Calculated properties

| Compound | Symmetry | Case | Method | Mean atomic volume [Å^3/atom] | observed |
|---|---|---|---|---|---|
| Rb2Sc2Bi2Se | I4/mmm | - | r2SCAN | 35.1 | - |
| RuMg$_{2}$Sc$_{3}$ | P4/mmm | - | r2SCAN | 21.2 | - |
| Ag2Al2Se3S | C2 | - | r2SCAN | 23.7 | - |
| NiTi$_{3}$N | Cmcm | - | r2SCAN | 12.7 | - |
| In$_{8}$Hg | I4/mmm | - | r2SCAN | 25.9 | - |
| Zn$_{6}$MnSc$_{2}$ | P-3m1 | - | r2SCAN | 16.3 | - |
| K₂ZnCl₄ (potassium tetrachlorozincate) | I4/mmm | - | PBEsol | 26.1 | K2ZnCl4 (Pna21): volume 28.69 Å³/atom (diffraction) |
| ordered In$_{0.8}$Ga$_{0.2}$Sb | R-3m | at 3 GPa | r2SCAN | 26.0 | - |
| Ru$_{2}$CuCsO$_{8}$ | R-3 | - | r2SCAN | 16.9 | - |
| Co$_{6}$Rh$_{3}$NiRu$_{4}$ | Pm | - | SevenNet-l3i5 (machine-learned potential) | 12.7 | - |
| InBN$_{2}$ | P-4m2 | - | SevenNet-l3i5+D3(BJ) (machine-learned potential) | 10.1 | - |
| Ir$_{2}$NiMg$_{3}$ | Cmmm | - | r2SCAN | 14.5 | - |
| Co$_{3}$Mn$_{2}$Ta | Cmmm | - | r2SCAN | 12.7 | - |
| WRh2Cu | Pmmm | - | AM05 | 13.5 | - |
| Si$_{2}$GeGa | Cm | - | r2SCAN | 19.4 | - |
| In$_{7}$Au$_{2}$Ba$_{3}$ | R-3m | - | r2SCAN | 28.4 | - |
| PtCu3 | Pm-3m | +1% uniaxial strain along [110] | BLYP | 13.6 | - |
| SrSeO$_{4}$ | I4$_{1}$/a | - | vdW-DF-cx | 14.1 | SrSeO4 (P21/c): volume 14.52 Å³/atom (diffraction) |
| HgZn$_{4}$MgSe$_{4}$Te$_{2}$ | Cm | - | SevenNet-l3i5 (machine-learned potential) | 27.4 | - |
| BaSr3Pd | I4mm | - | r2SCAN+rVV10 | 46.8 | - |
| HfAg$_{2}$F$_{7}$ | C2/c | - | r2SCAN | 11.9 | - |
| AgLi$_{4}$Cl$_{5}$ | R3m | - | LDA | 20.0 | - |
| Zr2AgAl3 | R-3m | - | r2SCAN | 17.9 | - |
| Al$_{2}$In$_{2}$P$_{3}$Sb | R3m | -1% biaxial strain in the (11-20) plane | MACE-MPA-0 (machine-learned potential) | 25.1 | - |